DFT results

DFT-HSE06 run on B11 Li6 O22 Rb5 (C2, No. 5) finished: calculated least direct gap = 6.25 eV, calculated band gap with spin-orbit coupling = 6.09 eV
r2SCAN+rVV10 run on Pb(111)–ZrO2-terminated BaZrO3(001) interface (remark: this method failed a lab check: a work of adhesion's change between two substrates) finished: work of separation = 0.560 J/m², work of adhesion (at most twice the metal's surface energy) = 0.562 J/m², contact angle = 78.0 degrees
DFT-r2SCAN run on Cr1 Mn2 Ti1 (P4/mmm, No. 123) finished: interband ε2 (0.5 eV) = 36, interband ε2 (0.75 eV) = 25, interband ε2 (1 eV) = 18, interband ε2 (1.25 eV) = 20, interband ε2 (1.5 eV) = 15, interband ε2 (2 eV) = 13
r2SCAN+rVV10 run on Mn1 Ru2 Se5 (R3m, No. 160) (remark: the magnetic order is undecided) finished: largest atomic moment = 4.05 μB, magnetisation = 0.00 T
r2SCAN+rVV10 run on amorphous C48B42Si10 at 2.847 g/cm³ (remark: a learned potential made the glass; the glass is under strong stress) finished: harmonic heat capacity (500 K) = 1.33 J/(g K), harmonic heat capacity (600 K) = 1.46 J/(g K)
r2SCAN+rVV10 run on C7H10N2O2 (P-1, No. 2) finished: hole mass (at 6° from the normal to the bc plane) = 2.9 m_e, hole mass (at 4° from b) = 7.2 m_e
DFT-r2SCAN run on N6 Nb5 (P6_3/mcm, No. 193) finished: volume = 11 Å³/atom [experiment: volume = 11.02 Å³/atom (diffraction)]
DFT-r2SCAN run on Co2 Ir1 Ti3 (P4/mmm, No. 123) finished: absorption of a small sphere in water (400 to 700 nm) = 8.1 μm²/μm³, absorption of a small sphere in water (700 to 1350 nm) = 4.9 μm²/μm³
DFT-r2SCAN run on Cu6MnTaSe8 (F-43m) finished: electrons per atom (filled shells, Cu 3d) = 9.7, band centre from the valence band top (filled shells, Cu 3d) = -2.35 eV, electrons per atom (filled shells, Mn 3d) = 5.6, band centre from the valence band top (filled shells, Mn 3d) = -2.83 eV, electrons per atom (filled shells, Ta 5d) = 4.0, electrons per atom (filled shells, Se 4p) = 4.6
LAK run on La1 O6 Sn2 Ta1 (R-3, No. 148) (remark: doubtful: it includes the strain energy of another functional's geometry) finished: formation energy = -2.6 eV/atom
HSE06+D3(BJ) run on ordered In0.5Ga0.5Se0.5Te0.5 (R3m, No. 160), neutral missing indium atom (VIn) (next to 1 Ga and 3 Te), 32-atom cell, from the pure elements (remark: doubtful: it includes the strain energy of another functional's geometry) finished: formation energy = 3.1 eV
DFT-HSE06 run on monoclinic hafnium(IV) oxide, tungsten substitutional on hafnium adjacent to a zirconium substitutional on hafnium (WHf–ZrHf) (remark: some electrons of W_Hf–Zr_Hf(-3) may be the host's own) finished: net spin moment (charge -3) = 1 μB
HSE06+D3 run on PbSe (lead monoselenide) (Cmcm, No. 63) finished: volume = 27 Å³/atom [experiment: PbSe (Fm-3m): volume = 28.71 Å³/atom (diffraction)]
DFT-r2SCAN run on YB12 (yttrium dodecaboride) (Fm-3m, No. 225) finished: shear modulus = 213 GPa, Young's modulus = 484 GPa
DFT-HSE06 run on In1 La5 Te8 (I-4, No. 82) finished: electronic permittivity = 11.1, refractive index = 3.33, birefringence = 0.082, reflectance below the gap = 0.290, electronic polarisability = 84.2 Å³ per formula unit
DFT-r2SCAN run on La2Rh4PtSn3 (P-4m2) finished: resistivity times mean free path along worst axis = 38.6 ×10⁻¹⁶ Ω m²
DFT-r2SCAN run on Ga3 Mn1 Rh2 (P4/mmm, No. 123) finished: bulk modulus = 151 GPa
r2SCAN+rVV10 run on Ac1 O1 P1 Pt1 (I4/mmm, No. 139), no spin finished: formation energy = -2.1 eV/atom
HSE06+SOC run on Ge1 Se2 Sr1 (Pmc2_1, No. 26) finished: undoped conductivity over relaxation time (a, 600 K) = 0.00015 ×10¹⁸ per Ω m s, undoped conductivity over relaxation time (a, 900 K) = 0.010 ×10¹⁸ per Ω m s, undoped conductivity over relaxation time (b, 600 K) = 0.00013 ×10¹⁸ per Ω m s, undoped conductivity over relaxation time (b, 900 K) = 0.0083 ×10¹⁸ per Ω m s, undoped conductivity over relaxation time (c, 600 K) = 7.9e-05 ×10¹⁸ per Ω m s, undoped conductivity over relaxation time (c, 900 K) = 0.0047 ×10¹⁸ per Ω m s
DFT-r2SCAN run on Fe1 Na1 S2 (I-42d, No. 122) finished: calculated smallest direct gap = 1.536 eV
DFT (LDA) run on Bi2 Ge3 Te6 (R-3m, No. 166), +5.4% shear strain between [1-100] and [0001] finished: hole mass (harmonic mean over directions) = 0.057 m_e, energy relative to the unstrained cell = 7.581 meV/atom, shear stress = 0.665 GPa
DFT-r2SCAN run on Pt9 Si1 (Cmcm, No. 63) finished: formation energy = -0.2 eV/atom
DFT-r2SCAN run on Ag1 Au2 Ge1 (P4/mmm, No. 123) finished: reflectance (450 nm) = 63 %, reflectance (550 nm) = 61 %, reflectance (633 nm) = 62 %, reflectance (650 nm) = 63 %
DFT-r2SCAN run on B2 Ba1 S4 (Cc, No. 9), at 600 K finished: median free path (heat carriers) = 3.9 nm, median speed (heat carriers) = 2.2 km/s, median lifetime (heat carriers) = 2.2 ps
DFT-r2SCAN run on In7NAs6 (R3m), +0.8% biaxial strain in the (0001) plane finished: energy relative to the unstrained cell = 1.164 meV/atom, mean in-plane stress, positive in tension = 0.945 GPa
DFT-r2SCAN run on Ba1 In2 Mg3 (P6_3/mmc, No. 194) finished: quadrupole coupling size (In) = 102 MHz, highest NQR line (In) = 17.0 MHz
DFT-r2SCAN run on Br1 Cl2 Li6 N1 (C2/m, No. 12) finished: energy above hull = 29 meV/atom, cohesive energy = 3.16 eV/atom, density = 2.01 g/cm³
DFT-r2SCAN run on stannite CZGeSe (I-42m, No. 121), -1% biaxial strain in the (001) plane finished: lattice constant a = 5.523 Å, lattice constant c = 11.32 Å, density = 5.586 g/cm³, mean distance to the nearest neighbour = 2.400 Å, shortest distance from Zn to its first shell of neighbours = 2.466 Å, longest distance from Zn to its first shell of neighbours = 2.466 Å [experiment: unstrained Cu2ZnGeSe4 (I-42m): a = 5.61 Å (reported as stannite, Cu/Zn disorder likely, X-ray diffraction); unstrained Cu2ZnGeSe4 (stannite, I-42m): density = 5.52 g/cm³ (X-ray)]
r2SCAN with HSE06 band edges run on marcasite FeTe2 (Pnnm), I on Te's site, in the growth that favours it most (remark: further charges may be stable) finished: formation energy with Fermi level at valence band top (charge +1) = 1.73 eV, formation energy with Fermi level at valence band top (charge 0) = 2.80 eV
r2SCAN+rVV10 run on Ni1 Se4 Ta2 Te1 (Cmcm, No. 63) finished: interband ε2 (3 eV) = 6.5, interband ε2 (5 eV) = 9.1
DFT-r2SCAN run on AgCdCO3H (P-6m2, No. 187) finished: electron effective mass = 0.38 m_e
DFT-r2SCAN run on Ca1 Cu1 La1 S1 Se2 (Cmcm, No. 63) finished: energy above hull = 74 meV/atom, cohesive energy = 4.78 eV/atom, density = 4.99 g/cm³